Simulation summary

Within r2SCAN, La2FeAl4Ge2 (I4/mmm) is found to have an average QTAIM atomic volume of La of 24.0 Å³, an average QTAIM atomic volume of Fe of 29.4 Å³, an average QTAIM atomic volume of Al of 11.4 Å³ and an average QTAIM atomic volume of Ge of 30.7 Å³. Sc3Zn3C (Fd-3m) was studied in r2SCAN, where its nearest-neighbour Sc–C distance equals 2.30 Å and its distance between nearest zinc atoms equals 2.59 Å. The O-O pair (O_N–O_N) in beta-Si3N4 (P63/m) was studied in PBE0, where its trap level Et − Ev (2+/0) equals 3.44 eV. Within r2SCAN, RhAl8 (I4/mmm) is found to have a reflectance at a wavelength of 450 nm of 73 %, a reflectance at a wavelength of 550 nm of 73 %, a reflectance at a wavelength of 633 nm of 76 % and a reflectance at a wavelength of 650 nm of 76 %. Within r2SCAN+SOC, Cs4Rb2PAs (P-6m2) is found to have a V/N of 45.2 Å^3/atom. Within TM, wurtzite CdTe (P63mc) is found to have a V/N of 34.4 Å^3/atom. As measured, CdTe (F-43m) has a volume of 34.01 Å³/atom (diffraction). WSeS (P-3m1) was studied in r2SCAN+rVV10, where its hull distance equals 13 meV/atom, its cohesion energy equals 5.48 eV/atom, its density ρ equals 8.44 g/cm³ and its formation energy with SOC equals -0.728 eV/atom. Within r2SCAN, ZrFe2P2 (P-3m1) is found to have a lightness in the CIE L*a*b* color space of 73, a CIE a* of 3, a CIELAB b* of 1 and a C*ab of 3. Within r2SCAN+rVV10 with HSE06 band edges, Se substituting for Cl in Be2Te7Cl6 (Pnnm) (Wyckoff position 8h (0.14, 0.15, 0.15)) is found to have a number of unpaired spins in charge state +1 of 0.00, a number of unpaired spins in charge state 0 of 1 and a number of unpaired spins in charge state -1 of 0.00. AlGeTe3 (P-31m) was studied in AK13, where its average electron effective mass equals 0.37 m0. Sr3RhTiO7 (I4mm) was studied in r2SCAN, where its Sr-4d N(EF) per eV per Sr atom equals 0.023, its Rh-4d N(EF) per eV per Rh atom equals 1.17, its Ti-3d N(EF) per eV per Ti atom equals 0.003 and its O-2p N(EF) per eV per O atom equals 0.12. Within r2SCAN, Be3WN4 (I-42m) is found to have a compression modulus of 195 GPa. Within AM05, Sc2AuCu (Fm-3m) is found to have a lowest optical phonon frequency at Γ (imaginary shown as negative) of 60.51 cm⁻¹. Mg4Pd2Ga5 (P2/m) was studied in r2SCAN, where its mean Bader effective charge QB of Mg equals 1.57 e, its mean Bader effective charge QB of Pd equals -1.51 e and its mean Bader effective charge QB of Ga equals -0.65 e. A neutral As vacancy in Y3AsTe2 (P-3m1) (54-atom cell, from the pure elements) was studied in SevenNet-l3i5 (machine-learned potential), where its E_form equals 3.87 eV. Cd2Hg2SeTe3 (R-3m) was studied in HSE06 (remark: doubtful), where its electronic DOS in a window of about ±0.2 eV centered on the Fermi energy equals 0.352 states/eV per atom. CsPb (I41/acd) (at 300 K) was studied in r2SCAN, where its cutoff frequency for 50% of the phonon heat transport equals 12 cm⁻¹ and its cutoff frequency for 90% of the phonon heat transport equals 26 cm⁻¹. Zr2Rh5Sb (Pbam) was studied in r2SCAN, where its bulk resistivity times mean free path along the axis where the product is largest equals 408 ×10⁻¹⁶ Ω m². MgCo6As4 (P-6m2) was studied in r2SCAN, where its mean Bader effective charge QB of Mg equals 1.67 e, its mean Bader effective charge QB of Co equals 0.11 e and its mean Bader effective charge QB of As equals -0.58 e. Within PBEsol, Ge substituting for Bi (site 2 of 2) in LaY5Bi6 (C2/m) (sublattice concentration 1/18) is found to have an electronic DOS in a window of about ±0.4 eV centered on the Fermi energy of 0.224 states/eV per atom. the (1 1 1) FeNi7 surface (Fm-3m) was studied in learned potential, on a structure that it relaxed and DFT didn't, where its MLIP adsorption energy of S (MLIP-relaxed structure, no DFT relaxation) equals -1.98 eV. Within r2SCAN+rVV10, P63/mmc Sr(0001) on Pmmn Cu3Sn(001), fit 3 is found to have a work of separation W_sep of 1.87 J m-2, a d_min (film–substrate) of 3.12 Å and a contact potential difference Φ(Sr) − Φ(Cu3Sn) of -1.78 eV. Within r2SCAN + spin-orbit coupling, holes in HgCdTe2 (R3m) (remark: The undoped crystal's own electrons and holes change the coefficient by 10 μV/K or more up to 10¹⁹ per cm³ at 300 K, up to 10¹⁹ at 600 K and up to 10²⁰ at 900 K, and the second set's often at heavier doping and lower temperature too. Those values, of which some even have their sign reversed, hang on the gap, and on giving electrons and holes the same relaxation time. r2SCAN can close a real gap. HSE06 gives these bands a gap of 0.32 eV) is found to have a thermoelectric power (TEP) at room temperature with doping of 1e+18 per cubic centimetre of -8 μV K⁻¹, a thermoelectric power (TEP) at room temperature with doping of 1e+19 per cubic centimetre of 204 μV K⁻¹, a thermoelectric power (TEP) at room temperature with doping of 1e+20 per cubic centimetre of 95 μV K⁻¹ and a thermoelectric power (TEP) at room temperature with doping of 1e+21 per cubic centimetre of 27 μV K⁻¹. Within r2SCAN, Y5In2Ge2 (Cmce) is found to have an absorptive part of the interband relative permittivity at 0.5 eV of 49, an absorptive part of the interband relative permittivity at 0.75 eV of 39, an absorptive part of the interband relative permittivity at 1 eV of 29, an absorptive part of the interband relative permittivity at 1.25 eV of 22, an absorptive part of the interband relative permittivity at 1.5 eV of 17 and an absorptive part of the interband relative permittivity at 2 eV of 14.